Sr₂CoGaN (P4/mmm); r2SCAN; G: 35.1 GPa; Young's modulus: 88.0 GPa; Poisson's ratio ν: 0.25; crystal density: 4.86 g/cc; incompressibility K: 55.9 GPa; elastic anisotropy index Aᵁ: 1.5
Au₂HfTe₃ (C2/m); r2SCAN+rVV10; G: 21.2 GPa; Young's modulus: 55.8 GPa; Poisson's ratio ν: 0.31; crystal density: 9.87 g/cc; incompressibility K: 47.3 GPa; elastic anisotropy index Aᵁ: 0.78
Ba2Ge5Si3O18 (P-6); r2SCAN; G: 60.9 GPa; Young's modulus: 157 GPa; Poisson's ratio ν: 0.29; crystal density: 4.43 g/cc; incompressibility K: 124 GPa; elastic anisotropy index Aᵁ: 0.06
ScCu₅ (F4̄3m); r2SCAN; G: 50.0 GPa; Young's modulus: 134 GPa; Poisson's ratio ν: 0.34; crystal density: 7.61 g/cc; incompressibility K: 136 GPa; elastic anisotropy index Aᵁ: 0.02
Ca₂GeSe₄ (Pnma); r2SCAN+rVV10; G: 15.6 GPa; Young's modulus: 41.2 GPa; Poisson's ratio ν: 0.32; crystal density: 3.89 g/cc; incompressibility K: 37.9 GPa; elastic anisotropy index Aᵁ: 0.44
KMoO2(PO4) (Fddd); r2SCAN; G: 20.7 GPa; Young's modulus: 53.6 GPa; Poisson's ratio ν: 0.29; crystal density: 3.26 g/cc; incompressibility K: 39.3 GPa; elastic anisotropy index Aᵁ: 1.4
YMgCuAs₂ (P3m1); r2SCAN+rVV10; G: 46 GPa; Young's modulus: 115 GPa
In₂TeS₂ (I4₁md); r2SCAN+rVV10; G: 13.2 GPa; Young's modulus: 32.5 GPa; Poisson's ratio ν: 0.23; crystal density: 4.52 g/cc; incompressibility K: 20.3 GPa; elastic anisotropy index Aᵁ: 0.18
Li7Hf14N18 (C2/m); r2SCAN; G: 135 GPa; Young's modulus: 328 GPa
Pd3Cu2Au4 (C2/m); r2SCAN; G: 42.6 GPa; Young's modulus: 118 GPa; Poisson's ratio ν: 0.38; crystal density: 14.8 g/cc; incompressibility K: 165 GPa; elastic anisotropy index Aᵁ: 1.1
Ag₂HgSiTeS₃ (Cm); r2SCAN+rVV10; G: 15 GPa; Young's modulus: 42 GPa
Dy2FeSi2 (C2/m); r2SCAN; G: 67 GPa; Young's modulus: 163 GPa
WPd₆Cu (P4/mmm); r2SCAN; G: 80.4 GPa; Young's modulus: 213 GPa; Poisson's ratio ν: 0.32; crystal density: 12.7 g/cc; incompressibility K: 201 GPa; elastic anisotropy index Aᵁ: 0.66
Y5Pd4In (P4/mmm); r2SCAN; G: 32.4 GPa; Young's modulus: 86.4 GPa; Poisson's ratio ν: 0.34; crystal density: 7.29 g/cc; incompressibility K: 87.6 GPa; elastic anisotropy index Aᵁ: 0.01
Nb₅In (P4/mmm); r2SCAN; G: 47.1 GPa; Young's modulus: 129 GPa; Poisson's ratio ν: 0.37; crystal density: 8.63 g/cc; incompressibility K: 159 GPa; elastic anisotropy index Aᵁ: 0.38
AgCuIn₂Te₄ (I4̄); r2SCAN+rVV10; G: 17.2 GPa; Young's modulus: 46.0 GPa; Poisson's ratio ν: 0.34; crystal density: 5.99 g/cc; incompressibility K: 48.3 GPa; elastic anisotropy index Aᵁ: 0.86
Sr₃Ir₂O₇ (P2/c); r2SCAN; G: 53.3 GPa; Young's modulus: 143 GPa; Poisson's ratio ν: 0.34; crystal density: 7.94 g/cc; incompressibility K: 153 GPa; elastic anisotropy index Aᵁ: 1.2; vs experiment: Sr3Ir2O7 (I4/mmm): bulk modulus 157 GPa (298 K, synchrotron powder XRD in diamond anvil cell)
Ba2AgZn3 (Cm); r2SCAN; G: 9.7 GPa; Young's modulus: 26.4 GPa; Poisson's ratio ν: 0.36; crystal density: 6.07 g/cc; incompressibility K: 32.2 GPa; elastic anisotropy index Aᵁ: 1.1
Sr₆Ru₃O₁₄ (P3); r2SCAN; G: 23.8 GPa; Young's modulus: 62.3 GPa; Poisson's ratio ν: 0.31; crystal density: 4.90 g/cc; incompressibility K: 52.4 GPa; elastic anisotropy index Aᵁ: 2.1
Mo2Rh3Zn (P4/mmm); r2SCAN; G: 125 GPa; Young's modulus: 321 GPa; Poisson's ratio ν: 0.29; crystal density: 11.1 g/cc; incompressibility K: 249 GPa; elastic anisotropy index Aᵁ: 0.52
CsRbSiTe₃ (C2/m); r2SCAN+rVV10; G: 5.4 GPa; Young's modulus: 14.3 GPa; Poisson's ratio ν: 0.31; crystal density: 4.16 g/cc; incompressibility K: 12.3 GPa; elastic anisotropy index Aᵁ: 5.4
α-PbF₂; r2SCAN; G: 17.1 GPa; Young's modulus: 46.1 GPa; Poisson's ratio ν: 0.35; crystal density: 8.50 g/cc; incompressibility K: 51.5 GPa; elastic anisotropy index Aᵁ: 2.1; vs experiment: density 8.24 g/cm³ (α, orthorhombic), bulk modulus 72 GPa (cotunnite (alpha), powder, 300 K, x-ray diffraction in diamond anvil cell); PbF2 (fluorite, Fm-3m): Poisson's ratio 0.333 (single crystal, 300 K, Hill average of single-crystal constants, ultrasonic pulse); PbF2 (phase not stated): shear modulus 22.4 GPa; PbF2 (β, Fm-3m): Young's modulus 60.6 GPa
Sc₂NiGeSi (C2/m); r2SCAN; G: 72.4 GPa; Young's modulus: 181 GPa; Poisson's ratio ν: 0.25; crystal density: 5.03 g/cc; incompressibility K: 120 GPa; elastic anisotropy index Aᵁ: 0.08
ZrRuSi (P-62m); r2SCAN; G: 108 GPa; Young's modulus: 275 GPa; Poisson's ratio ν: 0.27; crystal density: 7.69 g/cc; incompressibility K: 203 GPa; elastic anisotropy index Aᵁ: 0.20